formula & symmetry & method & result & experiment \\
\hline
ScIrZn$_{2}$ & Pmmn, no. 59 & r²SCAN & shear modulus 38.0 GPa; Young modulus 104 GPa; negative ratio of transverse to axial strain 0.37; crystal density 10 g/cm3; bulk modulus under hydrostatic loading 135 GPa; universal elastic anisotropy index 0.59 & - \\
Ti$_{3}$NbC$_{2}$ & R-3m, no. 166 & r²SCAN & shear modulus 41.3 GPa; Young modulus 114 GPa; negative ratio of transverse to axial strain 0.38; crystal density 5.36 g/cm3; bulk modulus under hydrostatic loading 158 GPa; universal elastic anisotropy index 37 & - \\
La$_{4}$PdPTe$_{2}$ & P2/m, no. 10 & r2SCAN+rVV10 & shear modulus 24.8 GPa; Young modulus 65.9 GPa; negative ratio of transverse to axial strain 0.33; crystal density 6.41 g/cm3; bulk modulus under hydrostatic loading 63.3 GPa; universal elastic anisotropy index 0.56 & - \\
Mn$_{2}$Ni$_{9}$In & P4/mmm, no. 123 & r²SCAN & shear modulus 87.1 GPa; Young modulus 225 GPa; negative ratio of transverse to axial strain 0.29; crystal density 8.94 g/cm3; bulk modulus under hydrostatic loading 181 GPa; universal elastic anisotropy index 1.1 & - \\
CuInP4 & F222 & r²SCAN & shear modulus 39 GPa; Young modulus 97 GPa & - \\
Bi$_{2}$TeO$_{5}$ & P2$_{1}$/c, no. 14 & r²SCAN & shear modulus 21.9 GPa; Young modulus 55.1 GPa; negative ratio of transverse to axial strain 0.26; crystal density 7.74 g/cm3; bulk modulus under hydrostatic loading 30.0 GPa; universal elastic anisotropy index 1.7 & Bi2TeO5 (smirnite, Aem2): density = 7.78 g/cm³ (specific gravity) \\
La3IrS2 & I4/mmm & r2SCAN+rVV10 & shear modulus 37.2 GPa; Young modulus 96.5 GPa; negative ratio of transverse to axial strain 0.30; crystal density 7.19 g/cm3; bulk modulus under hydrostatic loading 78.5 GPa; universal elastic anisotropy index 0.76 & - \\
NiFe3O6 & P1 & r2SCAN+U & shear modulus 87 GPa; Young modulus 227 GPa & - \\
Sc$_{3}$CuZn$_{2}$N & Fd-3m, no. 227 & r²SCAN & shear modulus 67 GPa; Young modulus 168 GPa & - \\
magnesium sesquicarbide & C2/m, no. 12 & r²SCAN & shear modulus 69 GPa; Young modulus 172 GPa & - \\
Y$_{8}$GeSi$_{3}$Te$_{4}$ & R-3m, no. 166 & r2SCAN+rVV10 & shear modulus 42.8 GPa; Young modulus 105 GPa; negative ratio of transverse to axial strain 0.23; crystal density 5.24 g/cm3; bulk modulus under hydrostatic loading 65.5 GPa; universal elastic anisotropy index 0.74 & - \\
Sb2Te3 & C2/m & r2SCAN+rVV10 & shear modulus 10.4 GPa; Young modulus 26.9 GPa; negative ratio of transverse to axial strain 0.29; crystal density 6.25 g/cm3; bulk modulus under hydrostatic loading 19.0 GPa; universal elastic anisotropy index 12 & Sb2Te3 (R-3m): shear modulus = 18 GPa (polycrystal, 300 K, resonant ultrasound), Young's modulus = 45 GPa (polycrystal, 300 K, resonant ultrasound), bulk modulus = 40 GPa (equation of state with B' = 4.0); Sb2Te3 (tetradymite, R-3m): density = 6.44 g/cm³ \\
Ca$_{2}$ZnBiSb & Pmmn, no. 59 & r2SCAN+rVV10 & shear modulus 24.8 GPa; Young modulus 62.2 GPa; negative ratio of transverse to axial strain 0.25; crystal density 5.53 g/cm3; bulk modulus under hydrostatic loading 41.1 GPa; universal elastic anisotropy index 0.15 & - \\
BiMgInCl$_{6}$ & P-31c, no. 163 & r2SCAN+rVV10 & shear modulus 6.0 GPa; Young modulus 16.3 GPa; negative ratio of transverse to axial strain 0.36; crystal density 3.49 g/cm3; bulk modulus under hydrostatic loading 16.6 GPa; universal elastic anisotropy index 3.0 & - \\
WRh & P4/mmm, no. 123 & r²SCAN & shear modulus 168 GPa; Young modulus 429 GPa; negative ratio of transverse to axial strain 0.28; crystal density 16.3 g/cm3; bulk modulus under hydrostatic loading 318 GPa; universal elastic anisotropy index 1.1 & - \\
LiMg$_{2}$CoFeS$_{5}$ & P3m1, no. 156 & r²SCAN & shear modulus 24 GPa; Young modulus 63 GPa & - \\